DFT results

dicesium trisulfide (Cmc2$_{1}$); HSE06+D3; V/N 32.2 Å³/atom; vs experiment: volume = 34.21 Å³/atom (diffraction)
SrCdCu4O6 (Pmm2), +3.6% biaxial strain in the (001) plane; MACE-MPA-0 (machine-learned potential); V/N 13.5 Å³/atom
MnTiTaO$_{6}$ (P4$_{2}$nm); r2SCAN+U; V/N 10.9 Å³/atom
Hf$_{3}$InO (Cmcm), -3% (001) biaxial strain; DFT (r2SCAN); V/N 17.0 Å³/atom
Ca$_{3}$Pa$_{2}$ZrN$_{6}$ (C2/m); DFT (r2SCAN); V/N 14.7 Å³/atom
SrMgPaN3 (P21/m); DFT (r2SCAN); V/N 16.8 Å³/atom
CaMgH2N2 (Pnnm); PET-OMat-S (machine-learned potential); V/N 9.6 Å³/atom
AgZr$_{2}$Al (P4/mmm); EAM (force field); V/N 20.6 Å³/atom
Cd$_{4}$Zn$_{3}$S$_{6}$Se (R3m), -1% (0001) biaxial strain; Stillinger-Weber (force field); V/N 22.6 Å³/atom
Y$_{3}$Cu$_{2}$Al$_{7}$ (R-3m); DFT (r2SCAN); V/N 18.3 Å³/atom
Fe$_{6}$BSiGe (P-6); MACE-MPA-0 (machine-learned potential); V/N 10.8 Å³/atom
K$_{4}$NpPu$_{3}$O$_{8}$ (R-3m); r2SCAN+U; V/N 17.5 Å³/atom